Calculated properties

Q: What does r2SCAN+rVV10 shifted to the HSE06 gap give for C15H10BrFO (#2)?
A: The lowest photon energy with direct absorption coefficient α_dir ≥ 10 μm⁻¹ is 3.21 eV, the direct absorption coefficient at 589 nm is 0.00 per μm and the theoretical maximum power conversion efficiency of a 0.5 μm thick solar cell from direct absorption is 3.6 %.

Q: What does r2SCAN + SOC give for CsAg2SbCl6 (#146)?
A: The valence-band spin splitting Δv is 13 meV, the valence-band linear Rashba/Dresselhaus spin-splitting coefficient is 0.22 eV Å and the conduction band spin-splitting energy is 14 meV.

Q: What does r2SCAN meta-GGA give for Ba3Sc2O6(001) (#139)?
A: The surface formation energy is 0.56 J/m².

Task: estimate the r2SCAN+rVV10 result for AgMg2InSe4 (Cm).
Answer: vib. free energy (50 K) 27 meV/atom, vib. free energy (100 K) 21 meV/atom, vib. free energy (200 K) -3 meV/atom, vib. free energy (298 K) -38 meV/atom, vib. free energy (600 K) -189 meV/atom and vib. free energy (1000 K) -449 meV/atom

Q: What does first-order quasi-harmonic phonons in HSE06 (with r2SCAN's k-mesh correction) give for AlSi2ON3 (#11)?
A: The vibrationally corrected HSE06 volume V at T = 300 K is 10.84 Å3/atom and the absolute ratio of negative- to positive-Grüneisen mode contributions to thermal expansion at 300 K (HSE06) is 30 %.

Q: What does r2SCAN meta-GGA give for La5Sn2Ge (Pbam)?
A: The La-5d N(EF) per eV per La atom is 0.65, the La-4f N(EF) per eV per La atom is 0.055, the Sn-5s N(EF) per eV per Sn atom is 0.005, the Sn-5p N(EF) per eV per Sn atom is 0.12, the Ge-4s N(EF) per eV per Ge atom is 0.019 and the Ge-4p N(EF) per eV per Ge atom is 0.12.

Q: What does r2SCAN meta-GGA give for hexagonal Pd2Ge (#189)?
A: The average Bader volume of Pd is 16.1 Å3 and the average Bader volume of Ge is 13.0 Å3.

Q: What does r2SCAN with HSE06 band edges give for a Ru2Si contact to InAs(001) (remark: this method failed a lab check: a barrier's change between two contacts on one III–V crystal; this method failed a lab check: a barrier's change between two nitrides or other such compounds on Si or Ge)?
A: The n-type barrier height is -0.53 eV and the p-type barrier height is 0.78 eV.

Q: What does r2SCAN meta-GGA give for AgSbSe2 (C2/c)?
A: The effective hole mass along a direction 13° from the a axis is 0.14 m_e, the hole effective mass along the b axis is 0.37 m_e and the hole effective mass at 13° from the c* axis is 0.69 m_e.

Task: estimate the r2SCAN meta-GGA result for NiCuSb2 (#164).
Answer: volume per atom 18.3 Å3/atom
Experiment gives NiCuSb2 (P-3m1) a volume of 18.26 Å³/atom (diffraction).

Task: estimate the HSE06+MBD-FI (on r2SCAN+rVV10's structures) result for stibnite Sb2S3 (#62) (scheme: MBD-FI, parts: chains).
Answer: HSE06+MBD-FI chain binding energy 351 meV/Å

Task: estimate the r2SCAN meta-GGA result for YFe4As12 (#204).
Answer: yttrium site moment -0.11 Bohr magnetons and iron site moment 0.40 Bohr magnetons

Task: estimate the r2SCAN meta-GGA result for Ca2InRhO6(010) (#14) (O termination above O).
Answer: WF 5.46 eV

Task: estimate the r2SCAN meta-GGA result for MnPt5Si (#123).
Answer: volume-normalized absorption cross section of a small nanosphere in water (400–700 nm) 12 μm²/μm³ and volume-normalized absorption cross section of a small nanosphere in water (700–1350 nm) 5.2 μm²/μm³

Q: What does HSE06 hybrid DFT give for a hydrogen–nitrogen defect pair (H_i–N_As) in GaAs?
A: The spin magnetic moment in the +1 charge state is 0 Bohr magnetons and the spin magnetic moment in the 0 charge state is 1 Bohr magnetons.

Task: estimate the r2SCAN+rVV10 shifted to the HSE06 gap result for Ag3TaF8 (C222).
Answer: refractive index along the a axis at 589 nm 1.64, refractive index along the b axis at 589 nm 1.65 and refractive index for 589 nm light polarised parallel to the c-axis 1.68

Task: estimate the M06-HF result for ordered Al0.5Ga0.5N (#160) (+0.8% biaxial strain in the (0001) plane) (remark: doubtful: the k-points may have missed a band edge, or a crossing of bands).
Answer: theoretical energy gap 10.19 eV

Q: What does r2SCAN meta-GGA give for Ti2Pd2In (P42/mnm)?
A: The lightness (L*) is 82, the CIELAB a* is -2, the CIELAB yellow-blue coordinate b* is 6 and the CIELAB chroma is 7.

Q: What does r2SCAN meta-GGA give for CrFe3Sb4 (P-3m1)?
A: The shear modulus G is 48.0 GPa, the E is 119 GPa, the Poisson coefficient is 0.24, the density ρ is 7.65 g cm⁻³, the bulk modulus is 76.9 GPa and the universal elastic anisotropy index is 0.50.

Task: estimate the r2SCAN meta-GGA result for SrAg4In2Al (R-3m).
Answer: intraband plasma frequency 5.50 eV, Fermi-surface rms average of vF 9.16 ×10⁵ m/s, ρλ 15.6 ×10⁻¹⁶ Ω m², lowest free-carrier plasma energy 2.76 eV, maximum plasma frequency 6.45 eV and figure of merit ρλ along the optimal transport axis 11.7 ×10⁻¹⁶ Ω m²

Task: estimate the r2SCAN with HSE06 band edges result for a native copper interstitial in sulvanite (Cu3VS4).
Answer: number of singly occupied orbitals in the +1 charge state 0.00 and number of singly occupied orbitals in the 0 charge state 1

Task: estimate the r2SCAN+rVV10 result for the Ir(110)/ML MoSe2 contact.
Answer: work per unit area to rigidly separate the interface 1.48 J/m², interlayer spacing at the contact 2.33 Å and WF of the contact 4.96 eV

Task: estimate the r2SCAN+rVV10 result for a self-localized hole in BaIn2Se4 (#70) (remark: no self-trapped carrier was found).
Answer: self-trapping energy 0.00 eV

Task: estimate the HSE06 hybrid DFT result for zinc-blende Ge0.5Si0.5.
Answer: theoretical lowest direct bandgap 2.50 eV, bandgap calculated with spin–orbit coupling (SOC) 1.04 eV, density ρ 3.91 g cm⁻³ and decomposition energy (negative if stable) 18 meV/atom
In the lab, Ge0.5Si0.5 (alloy, amorphous) shows an optical gap of 1.43 eV (film, hydrogenated a-Si,Ge:H, about 50 at.% Ge, magnetron sputtered, Tauc plot).

Task: estimate the r2SCAN+U result for Ni3O4 (#65).
Answer: theoretical lowest direct bandgap 1.43 eV

Task: estimate the r2SCAN meta-GGA result for HfZrCu(210) (#69).
Answer: surface formation energy 1.90 J/m²

Task: estimate the r2SCAN+rVV10 with HSE06 band edges result for Pn-3m Cu2O(110) on F-43m SiC(110).
Answer: VBM of Cu2O relative to SiC 0.67 eV and CBM of Cu2O relative to SiC 0.39 eV

Q: What does r2SCAN meta-GGA give for Zr2V4Co3N3 (C2/c)?
A: The net magnetic moment μ is 0.17 μB/atom.

Q: What does DFT (PBEsol) give for the (010) surface of BiGaO3 (Pmc21) (5.9 Å film)?
A: The surface electron affinity χ is 3.51 eV.

Task: estimate the HSE06 hybrid DFT result for ordered MgSe0.2S0.8 (#87).
Answer: theoretical energy gap 3.56 eV

Task: estimate the r2SCAN meta-GGA result for VFeRh2 (#139).
Answer: highest spin moment in any atom-centred sphere 3.19 Bohr magnetons

Task: estimate the r2SCAN+rVV10 with HSE06 band edges result for lithium at the zinc position in ordered Hg0.75Zn0.25S (#215).
Answer: ε(1+/1-) − Ev 0.14 eV and Ec − ε(1+/1-) 0.91 eV